Calculated properties

At the hybrid DFT (HSE06) level, Tl3Pr2TbS6 in C2/m (remark: 4f levels left out) shows a calculated minimum vertical gap between the valence and conduction bands of 2.68 eV, a calculated band gap including spin-orbit coupling of 2.16 eV and a calculated min. direct gap (incl. SOC) of 2.52 eV.
According to DFT (r2SCAN), GaSe2 in I4_1 has a calculated minimum vertical gap between the valence and conduction bands of 1.69 eV.
According to hybrid DFT (HSE06), GaAlN2 in Cmmm has a calculated minimum vertical gap between the valence and conduction bands of 4.24 eV.
At the GW (G₀W₀@r2SCAN) level, In5As3Se3 in Pmm2 shows a calculated minimum vertical gap between the valence and conduction bands of 1.04 eV, a VBM quasiparticle weight Z of 0.72, a Z factor at the conduction band edge of 0.77, a calculated band gap including spin-orbit coupling of 1.01 eV and a calculated min. direct gap (incl. SOC) of 1.03 eV.
According to DFT (r2SCAN), CuTmO2 in P3m1 (remark: 4f levels left out) has a calculated minimum vertical gap between the valence and conduction bands of 1.13 eV.
At the HSE06+D3 level, monoclinic gallium telluride shows a calculated minimum vertical gap between the valence and conduction bands of 1.57 eV, a calculated band gap including spin-orbit coupling of 1.46 eV, a calculated density of 5.74 g/cm^3 and an energy above the lowest-energy combination of other phases of -67 meV per atom. Experiment gives GaTe (C2/m) a band gap of 1.66 eV (layered, 300 K), a band gap of 1.66 eV (monoclinic layered, photoluminescence) and a density of 5.44 g/cm³ (monoclinic).
According to hybrid DFT (HSE06), Cs2SnO3 in Cmcm has a calculated minimum vertical gap between the valence and conduction bands of 4.19 eV and a calculated band gap including spin-orbit coupling of 4.19 eV.
According to hybrid DFT (HSE06), La6MoO12 in R-3 has a calculated minimum vertical gap between the valence and conduction bands of 3.75 eV and a calculated band gap including spin-orbit coupling of 3.69 eV.
According to DFT (r2SCAN), AgPbC2O6 in C2/c has a calculated minimum vertical gap between the valence and conduction bands of 0.63 eV and a calculated band gap including spin-orbit coupling of 0.52 eV.
At the TASK level, calcite-type iron borate (cell and ions relaxed in r2SCAN+U) shows a calculated minimum vertical gap between the valence and conduction bands of 2.45 eV.
At the hybrid DFT (HSE06) level, Nb2ZrZnO8 in P2 shows a calculated minimum vertical gap between the valence and conduction bands of 5.02 eV, a calculated band gap including spin-orbit coupling of 4.96 eV, a calculated density of 5.60 g/cm^3 and an energy above the lowest-energy combination of other phases of 13 meV per atom.
At the HSE06+D3 level, tungsten disulfide (WS2) in R3m shows a calculated minimum vertical gap between the valence and conduction bands of 2.50 eV, a calculated density of 8.21 g/cm^3 and an energy above the lowest-energy combination of other phases of -910 meV per atom. When WS2 (R3m) is measured, the smallest direct gap is 2.06 eV (3R, 77 K, A exciton transition energy, exciton binding not added) and the density is 7.73 g/cm³ (3R).
At the hybrid DFT (HSE06) level, SnSrTeO6 in P-31c shows a calculated minimum vertical gap between the valence and conduction bands of 4.71 eV, a calculated band gap including spin-orbit coupling of 4.62 eV and a calculated min. direct gap (incl. SOC) of 4.71 eV.
According to hybrid DFT (HSE06), VCaF5 in P2_1/c has a calculated minimum vertical gap between the valence and conduction bands of 3.78 eV.
According to DFT (r2SCAN), Mg4Ag3KF12 in Im-3 has a calculated minimum vertical gap between the valence and conduction bands of 3.06 eV.
According to DFT (r2SCAN), Cu4BaTe3 in Cmcm has a calculated minimum vertical gap between the valence and conduction bands of 0.30 eV and a calculated band gap including spin-orbit coupling of 0.00 eV.